Calculated properties

r2SCAN run on IrAlLaO6 (P-31c, #163) finished: formation energy = -2.31 eV/atom
r²SCAN with spin–orbit coupling run on calcium zinc oxysulfide (CaZnOS) (P6_3mc, #186), p-type conduction finished: maximum power factor divided by relaxation time at 300 K = 9.3 ×10¹⁰ W/(m K² s), maximum power factor divided by relaxation time at 600 K = 26 ×10¹⁰ W/(m K² s), maximum power factor divided by relaxation time at 900 K = 45 ×10¹⁰ W/(m K² s)
r2SCAN run on NaAgXeO2 (P-1) finished: theoretical lowest direct bandgap = 1.83 eV
SevenNet-l3i5 (machine-learned potential) run on indium monobromide (InBr) (Cmcm, #63) finished: mean atomic volume = 34.4 Å³ per atom [measured: volume = 32.67 Å³/atom (diffraction)]
r²SCAN+rVV10 run on film of CsPbCl3 (100) [Pm-3m] on CoAl2O4 (100) [Fd-3m] finished: closest atomic contact across the interface = 2.22 Å, interface dipole potential step ΔV = -1.83 eV
HSE06 with spin–orbit coupling run on BaSr2AsN (P4/mmm) finished: Seebeck coefficient α at 300 K without doping = -348 μV/K, Seebeck coefficient α at 600 K without doping = -182 μV/K, Seebeck coefficient α at 900 K without doping = -121 μV/K
r2SCAN run on IrGd2LiO6 (P2_1/c, #14) finished: mean atomic volume = 11.6 Å³ per atom
r²SCAN+rVV10 run on NpAgRbTe3 (Cmcm, #63) finished: electron effective mass along a = 2.5 m0, electron effective mass along c = 12 m0, electron effective mass along b = 12 m0
PBEsol run on Mg2BaSeS2 (Immm, #71), +3% uniaxial strain along [001] finished: frequency of the lowest Γ-point optical mode (negative values denote imaginary frequencies) = 46.80 1/cm, average high-frequency dielectric constant = 5.543, orientationally averaged refractive index in the long-wavelength limit = 2.354
phonons alone in r²SCAN, at 300 K run on NiSmP (P6_3/mmc, #194) finished: r2SCAN electron mean free path at 300 K = 4.8 nm
r2SCAN run on Mn5LaP3 (Cmcm, #63) finished: shortest Mn–P bond length = 2.33 Å, shortest La–P bond length = 3.06 Å
r²SCAN with HSE06 band edges run on orthorhombic-II hafnium(IV) oxide, Hf monovacancy, in the growth that favours it most finished: energy of formation for net charge +2 with the electron chemical potential at the VBM = 5.29 eV, energy of formation for net charge 0 with the electron chemical potential at the VBM = 6.66 eV, energy of formation for net charge -2 with the electron chemical potential at the VBM = 8.64 eV, energy of formation for net charge -3 with the electron chemical potential at the VBM = 10.37 eV, energy of formation for net charge -4 with the electron chemical potential at the VBM = 12.46 eV
r2SCAN run on CuBaP2O7 (P-1, #2) finished: second-order elastic constant C11 = 224 GPa, second-order elastic constant C12 = 34.5 GPa, second-order elastic constant C13 = 51.2 GPa, second-order elastic constant C22 = 70.9 GPa, second-order elastic constant C23 = 27.7 GPa, second-order elastic constant C33 = 144 GPa
r2SCAN run on CdLi2SiSe4 (I-4, #82), -0.8% uniaxial strain along [100] finished: E(ε) − E(0) = 0.144 meV/atom, uniaxial tensile stress (negative in compression) = -0.236 GPa
r²SCAN+rVV10 run on sodium tetrafluoroantimonate(III) (NaSbF4) (P2_1/c, #14) finished: bulk modulus B0 = 21 GPa
r²SCAN+rVV10 run on La4GeBi2Se (P2/m, #10) finished: N(EF) = 0.13 per eV per atom
rigid-ion Morse (force field) run on distrontium stannate (Sr2SnO4) (Cmce, #64), -3% biaxial strain in the (100) plane (remark: doubtful) finished: frequency of the lowest Γ-point optical mode (negative values denote imaginary frequencies) = 82.27 1/cm
PBEsol run on Sn2AgCu5Sb2 (Pm, #6) finished: average distance between Ag and its 10 nearest neighbours = 2.801 Å, average distance between Cu and its 10 nearest neighbours = 2.769 Å
r2SCAN run on monoclinic zirconium(IV) oxide, Ta_i migration, q=+2, unpaired electrons: 1 (remark: this method missed its lab check) finished: diffusion barrier along [1 0 1] = 2.61 eV
r2SCAN run on Sc5As4P (I4/m) finished: plasma frequency = 2.64 eV, root mean square (RMS) electron velocity on the Fermi surface = 7.23 ×10⁵ m/s, bulk resistivity × electron mean free path = 51.8 ×10⁻¹⁶ Ω m², lowest plasma frequency ωp = 2.61 eV, largest principal value of ωp = 2.65 eV, ρλ product along the best axis = 51.2 ×10⁻¹⁶ Ω m²
r²SCAN+rVV10 run on Ba4Te2SeS (P2/m, #10) finished: shortest Ba–S bond length = 3.27 Å, shortest Ba–Se bond length = 3.31 Å, shortest Ba–Te bond length = 3.45 Å
PET-OMat-S (machine-learned potential) run on RuCoPtAl (F-43m) (remark: without LO-TO splitting) finished: top zone-centre optical mode = 261 1/cm
BEEF-vdW run on FeBaO3 (Pm-3m, #221), -0.75% biaxial strain in the (001) plane finished: frequency of the lowest Γ-point optical mode (negative values denote imaginary frequencies) = -29.54 1/cm
r2SCAN run on Ir2Hf2Mg (P4/mbm, #127) finished: Fermi-level DOS projected onto Hf 5d orbitals (per eV per Hf atom) = 0.69, Fermi-level DOS projected onto Ir 5d orbitals (per eV per Ir atom) = 0.29
Meep, on r²SCAN run on Mn6ZrSi6 (P6/mmm, #191), gap: HSE06 finished: mask-induced best-focus difference between two pitches = 6.2 nm, photomask dense-line image contrast = 94.1 %
r2SCAN run on Al6PtY (P4/mmm, #123) finished: Fermi-level DOS projected onto Y 4d orbitals (per eV per Y atom) = 0.34, Fermi-level DOS projected onto Pt 5d orbitals (per eV per Pt atom) = 0.050, Fermi-level DOS projected onto Al 3p orbitals (per eV per Al atom) = 0.17
r²SCAN+rVV10 run on C12H8FN3 (P-1) finished: E(VB) − E(VB−1) = 0.01 eV
r²SCAN with HSE06 band edges run on Al2Ca3As4 (C2/c, #15), native Al interstitial finished: zero-phonon transition energy for hole capture by the q = +1 defect = 0.92 eV, dFC (hole capture, initial charge state +1) = 0.32 eV, mean phonon energy of the q → q + 1 hole-capture transition with q = +1 = 24 meV, lower limit of the Huang-Rhys parameter for hole capture at q = +1 = 13.2, classical activation barrier to radiationless hole capture at a centre of charge +1 = 0.29 eV, luminescence peak if a centre of charge +1 captures a hole radiatively = 0.60 eV
r2SCAN run on Zn5NbSc4 (P4/mmm, #123) finished: σ_abs/V for a small spherical nanoparticle in water at λ = 400–700 nm = 16 μm²/μm³, σ_abs/V for a small spherical nanoparticle in water at λ = 700–1350 nm = 5.8 μm²/μm³
r2SCAN run on GaPd5Sc (P4/mmm, #123) finished: principal EFG component Vzz at the Sc site = -0.64 ×10²¹ V/m², Sc-site field-gradient asymmetry parameter = 0.00, absolute value of the nuclear quadrupole coupling constant of scandium = 3.39 MHz, maximum scandium nuclear quadrupole resonance (NQR) frequency = 0.726 MHz, principal EFG component Vzz at the Ga site = -1.55 ×10²¹ V/m², Ga-site field-gradient asymmetry parameter = 0.00
r²SCAN50+SOC run on indium oxide fluoride (InOF) (P2_1/c, #14) finished: theoretical band gap Eg = 5.94 eV
r2SCAN run on Bi3Rh2Mg8 (Cmmm, #65) finished: L* value = 79, colour parameter a* = 0.00, yellowness (b*) = 5, C* = 5